{"formula": "Ba3SeTe2", "sg": "Immm", "xc": "DFT (r2SCAN)", "a-axis length [angstrom]": 4.883, "lattice parameter b [angstrom]": 6.946, "c lattice constant [angstrom]": 14.71, "D_calc [g/cc]": 4.969, "mean NN distance [angstrom]": 3.418, "average nearest-neighbor distance around Ba (CN = 6) [angstrom]": 3.465}
{"formula": "YSeF", "sg": "C2/m", "xc": "hybrid DFT (HSE06)", "a-axis length [angstrom]": 9.763, "lattice parameter b [angstrom]": 4.001, "c lattice constant [angstrom]": 6.852, "D_calc [g/cc]": 4.862, "mean NN distance [angstrom]": 2.489, "conventional-cell β [°]": 107.5}
{"formula": "Ag2PdO2", "sg": "Immm", "xc": "LAK", "a-axis length [angstrom]": 3.086, "lattice parameter b [angstrom]": 4.623, "c lattice constant [angstrom]": 10.272, "measured": "a = 3.008 Å (X-ray powder diffraction, on the paper's own axes)"}
{"formula": "I2Br", "sg": "C2", "case": "+0.5% uniaxial strain along [100]", "xc": "r²SCAN+D3(BJ)", "a-axis length [angstrom]": 7.054, "lattice parameter b [angstrom]": 5.555, "c lattice constant [angstrom]": 12.73, "D_calc [g/cc]": 4.551, "mean NN distance [angstrom]": 2.757, "shortest I–neighbor distance in the first coordination shell [angstrom]": 2.713}
{"formula": "AuCl3", "sg": "P21/c", "xc": "BEEF-vdW", "a-axis length [angstrom]": 6.855, "lattice parameter b [angstrom]": 11.665, "c lattice constant [angstrom]": 6.967, "crystallographic angle β [°]": 115.21, "measured": "a = 6.57, b = 11.04, c = 6.44 Å (X-ray cell quoted from Acta Cryst. 11, on the paper's own axes)"}
{"formula": "CuAg5", "sg": "Cmmm", "case": "+1.5% biaxial strain in the (001) plane", "xc": "DFT (r2SCAN)", "a-axis length [angstrom]": 4.087, "lattice parameter b [angstrom]": 12.23, "c lattice constant [angstrom]": 3.954, "D_calc [g/cc]": 10.13, "mean NN distance [angstrom]": 2.806, "shortest Cu–neighbor distance in the first coordination shell [angstrom]": 2.798}
{"formula": "Mg9In2Al", "sg": "P4/mmm", "xc": "DFT (r2SCAN)", "a-axis length [angstrom]": 4.423, "c lattice constant [angstrom]": 13.35}
{"formula": "CdGeP2 chalcopyrite", "case": "bismuth substitutional on phosphorus, 1 in 16", "xc": "DFT (r2SCAN)", "a-axis length [angstrom]": 5.816, "c lattice constant [angstrom]": 10.92, "average bond length at the dopant site (4 nearest neighbors) [angstrom]": 2.727, "relative change in mean atomic volume [%]": 2.765}
{"formula": "La3AlO", "sg": "Pm-3m", "xc": "DFT (r2SCAN)", "a-axis length [angstrom]": 5.032, "D_calc [g/cc]": 5.990, "mean NN distance [angstrom]": 2.725, "average nearest-neighbor distance around O (CN = 6) [angstrom]": 2.516, "measured": "a = 5.032 Å (X-ray powder diffraction)"}
{"formula": "BaPd4Bi2", "sg": "P42/mnm", "case": "tin substitutional on bismuth, 1 in 8", "xc": "DFT (r2SCAN)", "a-axis length [angstrom]": 8.618, "c lattice constant [angstrom]": 4.189, "average bond length at the dopant site (6 nearest neighbors) [angstrom]": 2.711, "relative change in mean atomic volume [%]": -0.832}
{"formula": "alpha-WCl6", "xc": "r²SCANh", "a-axis length [angstrom]": 6.272, "c lattice constant [angstrom]": 17.196, "measured": "a = 6.088, c = 16.68 Å (α)"}
{"formula": "KFeO2", "sg": "Pbca", "xc": "B3LYP", "a-axis length [angstrom]": 5.675, "lattice parameter b [angstrom]": 11.378, "c lattice constant [angstrom]": 16.017, "measured": "a = 5.6, b = 11.26, c = 15.941 Å (320 K, neutron powder diffraction, on the paper's own axes)"}
{"formula": "Ge3Si2", "sg": "I41/amd", "xc": "DFT (r2SCAN)", "a-axis length [angstrom]": 3.943, "c lattice constant [angstrom]": 27.84, "D_calc [g/cc]": 4.206, "mean NN distance [angstrom]": 2.401}
{"formula": "Ta5Nb2N7", "sg": "P-6m2", "case": "tungsten substitutional on niobium, 25% W", "xc": "DFT (r2SCAN)", "a-axis length [angstrom]": 2.936, "c lattice constant [angstrom]": 20.16, "average bond length at the dopant site (6 nearest neighbors) [angstrom]": 2.194, "relative change in mean atomic volume [%]": -0.468}
{"formula": "Co3NiSiGe", "sg": "Pmn21", "xc": "DFT (r2SCAN)", "a-axis length [angstrom]": 3.758, "lattice parameter b [angstrom]": 4.952, "c lattice constant [angstrom]": 7.090}
{"formula": "F", "sg": "Fmmm", "xc": "HSE06+D3", "a-axis length [angstrom]": 3.269, "lattice parameter b [angstrom]": 5.310, "c lattice constant [angstrom]": 7.344, "D_calc [g/cc]": 1.980, "mean NN distance [angstrom]": 1.389, "measured": "F2 (solid): density = 1.9 g/cm³"}